Calculated properties

We ran r²SCAN on Cr3Mn2Ga2 in R-3m and found that its volume per atom is 14 Å³/atom.
We ran optPBE-vdW on Al3 Fe2 Hf3 Rh1 in P-62m, No. 189 and found that its volume per atom is 16 Å³/atom.
When Ti2GaP in R-3m is calculated with r2SCAN+SOC, the volume per atom is 16 Å³/atom.
When Hf5 Mg1 Zn6 in Immm, No. 71 is calculated with r²SCAN, the volume per atom is 18 Å³/atom.
When MnN in I4/mmm (+1% biaxial strain in the (001) plane) is calculated with TM, the volume per atom is 9 Å³/atom.
When Sc3AsS2Se4 in Cm (+2.25% uniaxial strain along [010]) is calculated with HSE06+D3(BJ), the volume per atom is 22 Å³/atom.
When In2 K1 P1 Te2 in P-4m2, No. 115 is calculated with r2SCAN+rVV10, the volume per atom is 32 Å³/atom.
When SeO2 in Fdd2 is calculated with PET-OMAD-S+D3(BJ) (machine-learned potential), the volume per atom is 13 Å³/atom. In experiments on SeO2 (P42/mbc), the volume is 14.75 Å³/atom (286 K, diffraction).
When C1 Mn2 Sc1 Si1 in Cmcm, No. 63 is calculated with r²SCAN, the volume per atom is 13 Å³/atom.
We ran r²SCAN on As2 P1 S3 Sc6 in C2/m, No. 12 and found that its volume per atom is 19 Å³/atom.
We ran r²SCAN on SrCaPdAu in Amm2 and found that its volume per atom is 26 Å³/atom.
We ran MACE-MPA-0 (machine-learned potential) on Mn3SnAs in P-4m2 (remark: doubtful: it relaxed to a cell whose proportions differ from the given one's by over 8%) and found that its volume per atom is 20 Å³/atom.